Calculated properties

DFT-r2SCAN run on Rb6(AsF6)F6 (R-3, rhombohedral) finished: convex hull distance ΔE_hull = 73 meV/atom, energy of cohesion = 3.52 eV atom⁻¹, density of states at the Fermi level = 0.61 per eV per atom, bare Sommerfeld coefficient = 27.4 mJ/(mol K²), density = 2.96 g/cm³
r²SCAN+rVV10 run on CrO2F2 (chromium difluoride dioxide) (P21/c, monoclinic) finished: C_v(50 K) = 20.5 J/(mol K), C_v(100 K) = 44.5 J/(mol K), C_v(200 K) = 75.0 J/(mol K), C_v(298 K) = 91.0 J/(mol K), C_v(600 K) = 112.0 J/(mol K), C_v(1000 K) = 119.5 J/(mol K)
r²SCAN, harmonic run on Nb-Ni-Ir compound NbNi2Ir (Cmcm, orthorhombic) finished: band-edge frequency ratio f_upper/f_lower of the first phononic bandgap calculated with r2SCAN (1 if no gap exists) = 1, ZPVE (r²SCAN) = 33.6 meV/atom, S_vib(298 K, r2SCAN) = 121.6 J/(mol K)
PBEsol+DMFT run on erbium iron silicide ErFe2Si2 (I4/mmm, tetragonal), ε_biax = +2% in the (001) plane, all other strains zero finished: electronic specific heat coefficient C_el/T = 13.930 mJ/(mol K²)
DFT-PBEsol run on CoTe (cobalt monotelluride) (P63/mmc, hexagonal) finished: entropy S at T = 298.15 K = 71.16 J/(mol K)
DFT-r2SCAN run on Ba-Ca-Pd-In compound BaCaPd2In4 (Amm2, orthorhombic) finished: convex hull distance ΔE_hull = 27 meV/atom, energy of cohesion = 3.41 eV atom⁻¹, density of states at the Fermi level = 0.33 per eV per atom, bare Sommerfeld coefficient = 6.24 mJ/(mol K²), density = 7.13 g/cm³
PBEsol+DMFT at 600 K with a fixed double counting, paramagnetic run on potassium nickel sulfide KNi2S2 (I4/mmm, tetragonal) finished: E_g (DMFT, paramagnetic) = 0.0 eV, ratio of the DMFT effective mass to the band mass = 1.78, DMFT Sommerfeld coefficient C_el/T per formula unit = 25.3 mJ/(mol K²), largest instantaneous local magnetic moment along one axis from DMFT = 1.08 Bohr magnetons, maximum single-axis long-lived local moment of the paramagnetic phase from DMFT = 0.33 Bohr magnetons; vs experimental value: band gap = 0 eV (a metal, no gap), Sommerfeld coefficient = 68 mJ/(mol K²) (from 1.8 to 20 K, from the heat capacity, on a polycrystal)
DFT-r2SCAN run on magnesium platinum antimonide Mg2Pt8Sb (P4/mmm, tetragonal) finished: convex hull distance ΔE_hull = 4 meV/atom, energy of cohesion = 5.24 eV atom⁻¹, density of states at the Fermi level = 0.72 per eV per atom, bare Sommerfeld coefficient = 18.6 mJ/(mol K²), density = 16.03 g/cm³, ΔE_f with SOC = -0.527 eV atom⁻¹
PBEsol+DMFT run on Ba2CaCu2Tl2O8 (I4/mmm, tetragonal), P = 16 GPa finished: electronic specific heat coefficient C_el/T = 4.20 mJ/(mol K²)
DFT-r2SCAN run on Ba-La-Ru compound BaLa3Ru (Pmmm, orthorhombic) finished: convex hull distance ΔE_hull = 59 meV/atom, energy of cohesion = 4.18 eV atom⁻¹, density of states at the Fermi level = 1.18 per eV per atom, bare Sommerfeld coefficient = 13.95 mJ/(mol K²), density = 5.39 g/cm³
PBEsol+DMFT run on MoFe2Rh (I4/mmm) finished: electronic specific heat coefficient C_el/T = 19.840 mJ/(mol K²)
PBEsol+DMFT run on TaCoIrNi (Pmmm) finished: electronic specific heat coefficient C_el/T = 17.772 mJ/(mol K²)